Compound  Space group  Case  Theory  Remark  Calculated target G0W0 bandgap for the scissors-shifted spectrum [eV]  experiment
bismuth chromite  R3c, rhombohedral  gap: G0W0, wavelength: 193, thickness: 500  G0W0 from r2SCAN  by VASP  2.84  BiCrO3 (monoclinic distorted perovskite, C2/c): band gap = 1.4 eV (powder, soft X-ray emission and absorption)